Simulation summary

| compound | space group | system | observed | theory | remark | result |
|---|---|---|---|---|---|---|
| Sn2HgSe3 | No. 139 | - | - | SCAN | - | ΔHf -0.3 eV/atom |
| Cu3AsSe2S2 | Fmm2 | - | - | r²SCAN | - | interband ε2 at 0.5 eV 25; interband ε2 at 0.75 eV 20; interband ε2 at 1 eV 11; interband ε2 at 1.25 eV 7.6; interband ε2 at 1.5 eV 5.8; interband ε2 at 2 eV 7.0 |
| Ir3Rh2Y2B4 | No. 69 | - | - | r²SCAN | - | G-modulus 109 GPa; Young's modulus E 282 GPa; Poisson's ratio ν 0.29; ρ_calc 11.1 g/cm3; bulk modulus 220 GPa; elastic anisotropy index Aᵁ 0.24 |
| Ru2Cr2N | No. 166 | - | - | r²SCAN | - | magnetization M 0.0 Bohr magnetons per atom |
| CrTlF4 | No. 15 | - | - | r2SCAN+U | - | mean onsite force constant of the thallium atoms 34 N/m; mean onsite force constant of the chromium atoms 438 N/m; mean onsite force constant of the fluorine atoms 127 N/m |
| Ca2SrBaSb2O | No. 107 | biaxial ε∥ = -3.6%, (001) plane | - | SevenNet-0 (machine-learned potential) | - | lowest q = 0 optical phonon frequency ν_opt (minus sign if imaginary) 48.65 cm-1 |
| Mo2Cr2Te5 | No. 2 | - | - | r2SCAN+rVV10 | the magnetic order is undecided | magnetization M 0.0 Bohr magnetons per atom |
| ordered Sc2Se0.5S2.5 | No. 12 | temperature: 600 K | - | r²SCAN | - | median speed of the phonons responsible for heat conduction along the easiest heat-flow direction 2.2 km/s; median relaxation time τ of the heat carriers in the direction of maximum thermal conductivity 3.5 ps |
| ScZrSb2 | R-3m | - | - | r2SCAN+rVV10 | - | magnitude of the Zr quadrupole coupling constant 5.90 MHz; highest nuclear quadrupole resonance frequency of zirconium 1.77 MHz; Sb-site Vzz -0.55 ×10²¹ V/m²; ηQ(Sb) 0.00; magnitude of the Sb quadrupole coupling constant 7.24 MHz; highest nuclear quadrupole resonance frequency of antimony 2.17 MHz |
| Ba2CuZnFe2F14 | C2/c | - | - | r2SCAN+U | - | distance to the convex hull 19 meV per atom; ρ_calc 4.93 g/cm3 |
| Zr3Bi | P63/mmc | - | - | PET-OMat-S (machine-learned potential) | - | lowest q = 0 optical phonon frequency ν_opt (minus sign if imaginary) -85.48 cm-1 |
| Tl3OCl | P63/mmc | - | - | r2SCAN+rVV10 | - | magnetization M 0.0 Bohr magnetons per atom |
| InCaCl3 | No. 63 | - | - | TASK | - | calculated min. direct gap 5.150 eV |
| GaZnBa | No. 187 | - | - | vdW-DF3-opt1 | - | cell volume per atom 27 Å^3/atom |
| CrAl2S4 | No. 2 | - | - | r²SCAN | - | rms displacement of S along the a axis at 298 K 0.086 Å; rms vibrational amplitude of S in the b direction at 298 K 0.079 Å; rms thermal displacement of S atoms parallel to c at 298 K 0.085 Å |
| PuKCsBr6 | No. 163 | - | - | r2SCAN+rVV10 shifted to the HSE06 gap | - | refractive index for 589 nm light polarised normal to the c axis 1.81; refractive index for 589 nm light polarised parallel to the c-axis 1.79 |
| Sc8CAs3S3 | No. 166 | - | - | r²SCAN | - | Fermi-level density of states 0.55 per eV per atom |
| TlLi2SbCl6 | No. 148 | - | - | r2SCAN+rVV10 shifted to the HSE06 gap | - | refractive index for 589 nm light polarised normal to the c axis 2.02; refractive index for 589 nm light polarised parallel to the c-axis 2.04 |
| CaZn3V4O12 | P-1 | - | - | r2SCAN+SOC | - | spin-only magnetisation 0.23 T |
| Ni5GaAs | P4/mmm | - | - | r²SCAN | - | phonon resistivity ρph perpendicular to c at T = 300 K 15.02 μΩ-cm; ρph(300 K) along c 10.78 μΩ-cm; electron-phonon coupling parameter 0.075; 300 K electron mean free path 27.00 nm |
| CsLa2CuSe4 | Cmcm | - | - | r2SCAN+rVV10 | - | conduction-band effective mass 0.72 m₀ |
| La3Rh8Pd | R-3m | - | - | r²SCAN | - | ΔHf -0.6 eV/atom |
| a-Al2HfO5 | - | nickel-for-aluminum substitution, mean across sites | - | HSE | this method failed its lab check; a learned potential made the glass | effective Hubbard correlation energy U of the defect in the 0 charge state 0.96 eV; effective Hubbard correlation energy U of the defect in the -1 charge state 3.06 eV |
| amorphous TiO2 | - | interstitial N, mean over sites | - | HSE | this method failed its lab check; a learned potential made the glass | transition level ε(2-/3-) measured from the VBM 2.43 eV; transition level ε(2-/3-) measured down from the CBM 1.81 eV; transition level ε(0/2-) measured from the VBM 3.34 eV; transition level ε(0/2-) measured down from the CBM 0.90 eV; transition level ε(-/3-) measured from the VBM 3.10 eV; transition level ε(-/3-) measured down from the CBM 1.14 eV |
| AgCuZn4 | C2/m | - | - | LDA (VWN) | - | mean density of states in a window of roughly ±0.2 eV centred on EF 0.211 states/eV per atom |
| Hg3CdS4 | Pmn21 | interstitial S | - | r2SCAN+rVV10 with HSE06 band edges | further charges may be stable | transition level ε(4+/2+) measured from the VBM 0.02 eV; transition level ε(4+/2+) measured down from the CBM 0.87 eV; transition level ε(2+/0) measured from the VBM 0.52 eV; transition level ε(2+/0) measured down from the CBM 0.37 eV |
| PdEuSb | No. 62 | Eu-151 Moessbauer spectrometry | - | r²SCAN | - | isomer shift (IS) at the Eu site relative to EuF3 -8.6 mm/s; eQV_zz(Eu) -2.51 mm/s; Eu-site Vzz -2.00 ×10²¹ V/m²; ηQ(Eu) 0.91 |
| PtAgPS2 | No. 36 | - | - | r²SCAN | - | 3p orbital population per S atom (occupied states) 4.6; centroid of the occupied S 3p PDOS (E_VBM = 0) -3.80 eV |
| C16H11BrO | P21/c | - | volume = 10.64 Å³/atom (153 K, diffraction) | r2SCAN+rVV10 | - | cell volume per atom 10 Å^3/atom |
| Nb3B4 | No. 71 | - | band gap = 0 eV (metallic, no gap) | HSE03+SOC | - | calculated energy gap 0.0 eV |
| InRu5Hf4 | No. 123 | - | - | r2SCAN+SOC | - | calculated energy gap 0.0 eV |
| Zn2MgO3 | No. 71 | CB electrons | - | r2SCAN+SOC | - | highest power factor normalised by the relaxation time at 300 K 2.1 ×10¹⁰ W/(m K² s); highest power factor normalised by the relaxation time at 600 K 5.9 ×10¹⁰ W/(m K² s); highest power factor normalised by the relaxation time at 900 K 11 ×10¹⁰ W/(m K² s) |